DFT results

Crystal & Symmetry & System & Method & Remark & Result & measured \\
\hline
Cu3Au(110) grown on HfS3(001) & - & - & r2SCAN+rVV10 & - & shortest interatomic distance across the interface 2.23 Å; interface dipole potential -0.88 eV & - \\
Sb32As21Te47 glass & - & - & r2SCAN+rVV10 & a learned potential made the glass; this method failed its lab check; its conductivities tend to be low & Allen–Feldman thermal conductivity κ_AF at T = 600 K 0.159 W/m·K & - \\
rhombohedral strontium zirconium phosphide (SrZrP2) & #166 & - & r2SCAN & - & bulk modulus K 81 GPa & - \\
triclinic Hf7SiO16 & #2 & - & r2SCAN & - & r2SCAN gap without SOC 4.99 eV & - \\
orthorhombic RbGe3As3 & #62 & - & r2SCAN+rVV10 & - & occupied As 4s band centre relative to the VBM -10.74 eV; number of electrons in occupied 4p states per As atom 3.6; occupied As 4p band centre relative to the VBM -3.10 eV & - \\
hexagonal europium copper arsenide (EuCuAs) & #194 & - & r2SCAN & - & spectral reflectance R(λ) at 450 nm 46 %; spectral reflectance R(λ) at 550 nm 44 %; spectral reflectance R(λ) at 633 nm 41 %; spectral reflectance R(λ) at 650 nm 41 % & - \\
rhombohedral BiSc(BO3)2 & #148 & - & r2SCAN & - & first-neighbor distance r(B–O) 1.38 Å; first-neighbor distance r(Sc–O) 2.11 Å; first-neighbor distance r(Bi–O) 2.40 Å & - \\
Mg3Cd3S2Se4 & P3m1 & As substituting for S (next to 4 Mg), 1 in 8 & GAM & doubtful: it includes the strain energy of another functional's geometry & substitutional energy 3.1 eV & - \\
L12 CrPt3 & Pm-3m & - & LDA & - & density of states within about 0.4 eV of the Fermi energy 1.133 states/eV per atom; spin polarization near E_F 59.94 %; highest spin magnetic moment among all atomic sites 2.518 Bohr magnetons & ordered moment 2.22 μB (for Cr, 300 K, ordered alloy) \\
tetragonal LiOH & #129 & - & r2SCAN+rVV10 & - & bulk modulus K 26 GPa & bulk modulus 11.4 GPa (neutron powder diffraction) \\
trigonal Ca3TeSe2 & #164 & electrons & HSE06 + SOC & - & thermoelectric power at 900 K and a carrier density of 1e+18 cm⁻³ -628 uV/K; thermoelectric power at 900 K and a carrier density of 1e+19 cm⁻³ -431 uV/K; thermoelectric power at 900 K and a carrier density of 1e+20 cm⁻³ -238 uV/K; thermoelectric power at 900 K and a carrier density of 1e+21 cm⁻³ -83 uV/K & - \\
Ta3W & P2/m & - & rMS-RPBEl & - & density of states within about 0.2 eV of the Fermi energy 0.999 states/eV per atom; mean carrier speed at the Fermi energy 4.916 10⁵ m/s & - \\
orthorhombic Sr2GeSe4 & #40 & Sb_{Ge} defect & r2SCAN+rVV10 with HSE06 band edges & - & unpaired-electron count n_unp at a net charge of +1 0.00; unpaired-electron count n_unp at a net charge of 0 1; unpaired-electron count n_unp at a net charge of -1 0.00 & - \\
orthorhombic intermetallic Ti3Sn (010) & #63 & - & r2SCAN & - & workfunction 4.4 eV & - \\
hexagonal Hf2GeN & #194 & - & SevenNet-0 (machine-learned potential) & - & lowest Γ-point phonon frequency excluding acoustic modes (imaginary reported as negative) 42.79 1/cm & - \\
monoclinic PbCu2CdTe3S & #8 & - & r2SCAN+rVV10 & - & net magnetization 0.0 Bohr magnetons per atom & - \\
orthorhombic Ba3SiO & #62 & at 300 K & r2SCAN+rVV10 & - & frequency at 50% cumulative lattice thermal conductivity for 100 nm grains 52 1/cm; frequency at 90% cumulative lattice thermal conductivity for 100 nm grains 203 1/cm & - \\
monoclinic calcium zirconium ruthenium oxide (Ca2ZrRuO6) & #14 & - & HSE06 & - & calculated E_g 1.4 eV & - \\
cubic potassium calcium cobalt hydride (KCaCoH6) & #216 & - & PET-OMat-S+D3(BJ) (machine-learned potential) & - & lowest Γ-point phonon frequency excluding acoustic modes (imaginary reported as negative) 152.4 1/cm & - \\
rhombohedral calcium zinc silicide (Ca2Zn3Si) & #166 & - & PBEsol & - & density of states within about 0.2 eV of the Fermi energy 0.435 states/eV per atom; G_H 39.92 GPa; Young's modulus (Voigt–Reuss–Hill average) 98.51 GPa; elastic stiffness constant C11 119.7 GPa; elastic stiffness constant C12 35.94 GPa; elastic stiffness constant C13 36.53 GPa & - \\
orthorhombic vanadium chromium boride (VCrB4) & #71 & - & r2SCAN & - & mean interband ε″ (800–2500 nm) 42 & - \\
monoclinic Pm2O3 & - & - & r2SCAN & - & C44 33.7 GPa; C55 63.5 GPa; C66 84.6 GPa; C15 20.1 GPa; C25 18.6 GPa; C35 -2.2 GPa & - \\
triclinic silver copper gold fluoride (Ag2CuAuF6) & #2 & - & r2SCAN and HSE06 & - & high-frequency dielectric constant 3.37; ε_ionic 4.12; real part of the refractive index 1.83; double refraction 0.135; below-bandgap Fresnel reflectance 0.087; high-frequency polarizability α_∞ 14.3 Å³ per formula unit & - \\
trigonal rubidium mercury neptunium oxide (Rb3HgNp2O9) & #164 & - & r2SCAN & - & E(VB) − E(VB−1) in the spin channel of the valence-band maximum 0.22 eV; depth of the opposite-spin valence-band top below the VBM 0.17 eV & - \\
P42/nmc HfO2(100) on Fm-3m SnTe(110) & - & - & r2SCAN+rVV10 with HSE06 band edges & - & valence band step from the substrate to the film -3.94 eV; conduction band step from the substrate to the film 2.11 eV & - \\
CaPdSn2 & P21/m & - & r2SCAN & - & mean Bader basin volume V_Bader of Ca 15.4 Å3; mean Bader basin volume V_Bader of Pd 25.0 Å3; mean Bader basin volume V_Bader of Sn 29.1 Å3 & - \\
trigonal magnesium lanthanum copper phosphide (MgLaCuP2) & #156 & - & PBEsol & - & bulk modulus K 83 GPa & - \\
rhombohedral titanium tungsten niobium carbide (Ti2WNb2C5) & #160 & V_{Ti}⁰ defect (site 2 of 2), 40-atom cell, from the pure elements & r2SCAN+SOC & doubtful: it includes the strain energy of another functional's geometry & defect formation enthalpy ΔH_f 6.8 eV & - \\
TiV2GaC2 & P63/mmc & - & r2SCAN & - & line resistivity at 8 nm linewidth and 300 K (square cross-section, r2SCAN with any spin-orbit coupling correction) 28.8 μΩ cm; Drude momentum relaxation time of electrons at 300 K in r2SCAN, with any spin-orbit coupling correction included 19.0 fs; phonon-limited electrical resistivity at 77 K from the Ziman formula 1.44 μΩ cm; Drude plasma energy at the r2SCAN level, with any correction for the spin-orbit interaction 3.35 eV; (1/ρ)(dρ/dT) of the phonon-limited resistivity at 300 K in r2SCAN with any SOC correction 0.495 % per K; maximum-to-minimum directional resistivity ratio from r2SCAN with any spin-orbit coupling correction 4.19 & - \\
orthorhombic intermetallic TiNb2Ir3 & #65 & - & r2SCAN & - & volume per atom 16 Å³ per atom & - \\
tetragonal intermetallic Y5Co2Bi & #140 & - & r2SCAN & - & C11 85.8 GPa; C12 38.7 GPa; C13 46.9 GPa; C33 68.7 GPa; C44 36.7 GPa; C66 25.1 GPa & - \\
orthorhombic yttrium germanide (YGe2) & #63 & - & r2SCAN & - & worst-axis resistivity scaling figure of merit ρ_0 × λ 36.9 ×10⁻¹⁶ Ω m² & - \\